Cd2MgSeTe2 in Imm2 by LDA -> atomic volume 30 A^3/atom
Ca$_2$Ni$_2$O$_5$ in Pbam, orthorhombic by r²SCAN+U -> atomic volume 11 A^3/atom
K$_2$TeI$_4$ in I4/mmm, tetragonal by PBEsol -> atomic volume 43 A^3/atom
Zr$_2$Ni$_2$Sn in Cmmm, orthorhombic by r²SCAN-L -> atomic volume 18 A^3/atom; vs experimental value: Zr2Ni2Sn (P4/mbm): volume 17.05 Å³/atom (diffraction)